crystal; space group; system; functional; remark; result; lab value
GaYF6; #225; -; PET-MAD-S 1.6 (machine-learned potential); -; energy of formation -3.66 eV/atom; -
SnScMg2; #123; -; SOGGA; -; "elastic constant C13 29.86 GPa; elastic constant C33 110.8 GPa; elastic constant C44 52.95 GPa; Poisson's ratio (Hill average) 0.200; longitudinal speed of sound in a polycrystal 5.442 km/s; transverse speed of sound in a polycrystal 3.331 km/s"; -
Tl2H2I3Br; #42; -; DFT (PBEsol); -; bulk modulus 16 GPa; -
InMgCeCl6; #163; -; r²SCAN+U; -; calculated least direct gap 2.15 eV; -
barium tetragermanate-type BaSi4O9; #150; -; HSE06 hybrid DFT; -; calculated band gap 6.46 eV; -
ZnCd2MgTe2S2; #35; -; SCAN+rVV10; -; energy of mixing from MgCd2ZnTe4 and MgCd2ZnS4 in the P-42m structure 47.35 meV/atom; -
chalcopyrite InAgS2; #122; antisite indium on the silver sublattice, under the most favorable growth conditions for the defect; r²SCAN with HSE06 band edges; further charges may be stable; formation energy with Fermi level in mid gap 0.33 eV; -
MgAs2; I4122; interstitial H; r²SCAN with HSE06 band edges; -; "transition level above valence band (+1/-1) 1.13 eV; transition level below conduction band (+1/-1) 0.36 eV"; -
In3Au5; #63; -; r2SCAN meta-GGA; -; states at Fermi level with spin-orbit coupling 0.28 per eV per atom; -
InKO2; #166; substitutional zinc impurity at the indium site, 1 in every 7 substituted; r²SCAN+D3(BJ); -; "net spin moment of the cell 1 μB; largest spin moment on one atom 0.138 μB"; -
SnPbTl2F6; #1; -; r²SCAN + SOC; -; r2SCAN gap with the coupling 3.04 eV; -
paraguanajuatite (Bi2Se3); -; (0001)-oriented surface, terminated by Se over Bi; r²SCAN+rVV10; -; "cleavage energy 18.7 meV/Å²; tensile surface stress averaged over directions 0.2 N/m"; -
Mg2GeSiN4; #31; at a temperature of 600 K; r2SCAN meta-GGA; -; "frequency below which heat is carried (50%) 100 cm-1; frequency below which heat is carried (90%) 255 cm-1"; -
GaMo4GeC2; #187; -; r2SCAN meta-GGA; -; density of states within about 0.2 eV of the Fermi level 0.501 states/eV per atom; -
PtNi5Co10; #71; -; N12; doubtful: it includes the strain energy of another functional's geometry; energy of formation 0.00 eV/atom; -
Ag2CdSiSeS3; Cm; -; r2SCAN meta-GGA; signs depend on the cell's orientation; "piezoelectric strain coefficient (d31) 5.0 pC/N; piezoelectric strain coefficient (d32) -5.7 pC/N; piezoelectric strain coefficient (d33) 0.2 pC/N; piezoelectric strain coefficient (d35) 1.2 pC/N"; -
AgCa2Sr; #63; -; r2SCAN meta-GGA; -; energy of formation -0.16 eV/atom; -
Ga2Mn2Y; #129; -; SevenNet-0 (machine-learned potential); -; bulk modulus 48 GPa; -
AgNa5Ge2S7; #15; -; r2SCAN meta-GGA; -; net moment 0.00 μB/atom; -
AlAu2Ba; #62; -; r2SCAN meta-GGA; -; resistivity times mean free path along worst axis 39.6 ×10⁻¹⁶ Ω m²; -
NaAlSi; P4/nmm; holes; r²SCAN + SOC; The undoped crystal's own electrons and holes change the coefficient by 10 μV/K or more up to 10²¹ per cm³ at 300 K, up to 10²¹ at 600 K and up to 10²¹ at 900 K, and the second set's often at heavier doping and lower temperature too. Those values hang on the overlap, and on giving electrons and holes the same relaxation time. r2SCAN can close a real gap. HSE06 gives these bands no gap; "Seebeck coefficient at 600 K (doping 1e+18 per cm³) 55 μV/K; Seebeck coefficient at 600 K (doping 1e+19 per cm³) 55 μV/K; Seebeck coefficient at 600 K (doping 1e+20 per cm³) 59 μV/K; Seebeck coefficient at 600 K (doping 1e+21 per cm³) 53 μV/K"; -
MnMoTi2; #225; double counting: fixed, bands: r2scan, kelvin: 300; r²SCAN+DMFT at 300 K with a fixed double counting; -; magnetic ions' share of the states at the poorer edge of the gap by DMFT, taken as 0 if there is no gap or a wide band sets it 0.00 %; -
CrPd12Bi3; P4/mmm; -; r2SCAN meta-GGA; -; states at the Fermi level 0.36 per eV per atom; -
Sn2SeS; #26; -; r²SCAN+rVV10; -; net moment 0.00 μB/atom; -
YCN2F; #63; at a temperature of 600 K; r2SCAN meta-GGA; -; "cubic forces at classical thermal displacements percent of harmonic 21; four phonon percent of heat carrying phonons scattering 14; tunnelling percent of conductivity 15"; -
SnO2; #61; (001) in-plane biaxial strain of +1.5%; r2SCAN meta-GGA; -; volume 11.1 Å³/atom; unstrained SnO2 (P42/mnm): volume 11.91 Å³/atom (diffraction)
Ga9InY2; #123; -; r2SCAN meta-GGA; -; "field gradient Vzz (Y) 0.46 ×10²¹ V/m²; field gradient's asymmetry (Y) 0.00; field gradient Vzz (In) 4.17 ×10²¹ V/m²; field gradient's asymmetry (In) 0.00; quadrupole coupling size (In) 77.8 MHz; highest NQR line (In) 13.0 MHz"; -
UEuBa2O6; #14; -; r2SCAN meta-GGA; -; net moment 0.70 μB/atom; -
TiMn2F8; #12; -; r²SCAN+U; -; "energy above hull 42 meV/atom; density 3.87 g/cm³"; -
NiZr3Sc3Te2; #189; -; r2SCAN meta-GGA; -; volume 21.1 Å³/atom; -
Al12SrO19; #186; -; r2SCAN meta-GGA; -; energy of formation -3.32 eV/atom; -
Ru2Mg4LiH13; #194; -; r2SCAN meta-GGA; -; "energy above hull 0.0 meV/atom; cohesive energy 2.98 eV/atom; density 3.07 g/cm³"; -